DFT results

With HSE06, we obtain for Sr2SnSe5 in P21212, no. 18 a calculated smallest direct gap of 1.80 eV, a calculated band-gap energy (incl. SOC) of 1.71 eV and a calculated min. direct gap (incl. SOC) of 1.78 eV.

Calculations on K6NbAs3O in P213, no. 198 with r2SCAN+rVV10 yield a calculated smallest direct gap of 1.52 eV.

With HSE06, we obtain for Bi2MgTiO6 in R3 a calculated smallest direct gap of 4.25 eV, a calculated band-gap energy (incl. SOC) of 3.82 eV, a D_calc of 7.70 g/cm3 and an E_compound − E_competing phases of 25 meV per atom.

Calculations on RbKPbF6 in P-31c, no. 163 with r2SCAN yield a calculated smallest direct gap of 4.59 eV and a calculated band-gap energy (incl. SOC) of 4.60 eV.

With HSE06, we obtain for Cd2PoSe in P-4m2, no. 115 a calculated smallest direct gap of 0.52 eV and a calculated band-gap energy (incl. SOC) of 0.00 eV.

With HSE06, we obtain for Ag2CdSiSe4 in I-42m a calculated smallest direct gap of 1.46 eV and a calculated band-gap energy (incl. SOC) of 1.40 eV.

With HSE06, we obtain for In3ICl2 in I4/mmm, no. 139 a calculated smallest direct gap of 1.05 eV, a calculated band-gap energy (incl. SOC) of 1.02 eV and a calculated min. direct gap (incl. SOC) of 1.02 eV.

With r2SCAN+U, we obtain for ZnPaMo2O8 in I-4 a calculated smallest direct gap of 1.16 eV and a calculated band-gap energy (incl. SOC) of 0.95 eV.

Calculations on P2Te3O11 in P21/c with HSE06 yield a calculated smallest direct gap of 4.87 eV, a calculated band-gap energy (incl. SOC) of 4.78 eV and a calculated min. direct gap (incl. SOC) of 4.78 eV.

With r2SCAN, we obtain for TiO2 in Fd-3m, no. 227 a calculated smallest direct gap of 2.23 eV. In the lab, TiO2 (anatase, I41/amd) shows a smallest direct gap of 3.5 eV.

With HSE06, we obtain for AgCoF3 in C2/m a calculated smallest direct gap of 2.76 eV.

Calculations on C3H10NBr in P21/m, no. 11 with HSE06 yield a calculated smallest direct gap of 6.39 eV, a calculated band-gap energy (incl. SOC) of 6.27 eV and a calculated min. direct gap (incl. SOC) of 6.27 eV.

Calculations on AgSnF6 in P-1, no. 2 with GW (G₀W₀@r2SCAN) yield a calculated smallest direct gap of 3.90 eV, a renormalisation factor Z at the valence-band maximum of 0.73 and a Z_CBM of 0.71.

Calculations on Ba2NF in Fd-3m, no. 227 with HSE06 yield a calculated smallest direct gap of 1.74 eV and a calculated band-gap energy (incl. SOC) of 1.73 eV.

With HSE06, we obtain for NaSr3NbO6 in R-3c, no. 167 a calculated smallest direct gap of 4.95 eV and a calculated band-gap energy (incl. SOC) of 4.92 eV.

Calculations on Rb5GeP3 in Pnma, no. 62 with HSE06 yield a calculated smallest direct gap of 1.64 eV and a calculated band-gap energy (incl. SOC) of 1.46 eV.

With HSE06, we obtain for K3P in P63/mmc a calculated smallest direct gap of 0.96 eV.

With GW (G₀W₀@r2SCAN), we obtain for arsenopyrite-type FeAsTe a calculated smallest direct gap of 1.04 eV, a renormalisation factor Z at the valence-band maximum of 0.67, a Z_CBM of 0.69, a calculated band-gap energy (incl. SOC) of 0.97 eV and a calculated min. direct gap (incl. SOC) of 1.03 eV.

With HSE06, we obtain for K2CrP2S7 in C2/m, no. 12 a calculated smallest direct gap of 2.52 eV.

Calculations on TaSbO4 in Pnna with HSE06 yield a calculated smallest direct gap of 4.19 eV. Experiment gives TaSbO4 (Pna21) a band gap of 3.7 eV (powder, diffuse reflectance).

Calculations on ordered Ba3GeBr1.5Cl0.5 in C2/m, no. 12 with HSE06 yield a calculated smallest direct gap of 0.11 eV, a calculated band-gap energy (incl. SOC) of 0.10 eV and a calculated min. direct gap (incl. SOC) of 0.10 eV.

With r2SCANh, we obtain for Mg2Nb2O7 in C2/m, no. 12 a calculated smallest direct gap of 4.96 eV, a D_calc of 3.90 g/cm3 and an E_compound − E_competing phases of 66 meV per atom.

Calculations on NiInGaF6 in P312, no. 149 with HSE06 yield a calculated smallest direct gap of 4.44 eV.

Calculations on Sn5(BF4)F9 in P21/c, no. 14 with HSE06 yield a calculated smallest direct gap of 4.95 eV, a calculated band-gap energy (incl. SOC) of 4.90 eV and a calculated min. direct gap (incl. SOC) of 4.92 eV.

With HSE06, we obtain for Sc2Zr2O7 in C2/m a calculated smallest direct gap of 5.97 eV and a calculated band-gap energy (incl. SOC) of 5.95 eV.

Calculations on Ba3GdLuS6 in R-3c with r2SCAN+rVV10 yield a calculated smallest direct gap of 2.47 eV.

With HSE06, we obtain for Be2Si3CN4 in P21, no. 4 a calculated smallest direct gap of 5.16 eV, a D_calc of 3.25 g/cm3 and an E_compound − E_competing phases of 34 meV per atom.

With HSE06, we obtain for KPaCl6 in C2/m, no. 12 a calculated smallest direct gap of 4.13 eV, a calculated band-gap energy (incl. SOC) of 3.92 eV and a calculated min. direct gap (incl. SOC) of 3.92 eV.

With HSE06, we obtain for Ca2MnWN4 in Pmn21 a calculated smallest direct gap of 3.14 eV and a calculated band-gap energy (incl. SOC) of 3.02 eV.

With r2SCAN+rVV10, we obtain for RbCdP in P63/mmc, no. 194 a calculated smallest direct gap of 0.66 eV.

Calculations on As6O13 in P21/m, no. 11 with HSE06 yield a calculated smallest direct gap of 3.04 eV and a calculated band-gap energy (incl. SOC) of 2.94 eV.

Calculations on Bi12SnO20 in I23, no. 197 with HSE06 yield a calculated smallest direct gap of 3.97 eV, a calculated band-gap energy (incl. SOC) of 3.22 eV and a calculated min. direct gap (incl. SOC) of 3.45 eV. In the lab, it shows a band gap of 2.86 eV (powder, 295 K, diffuse reflectance).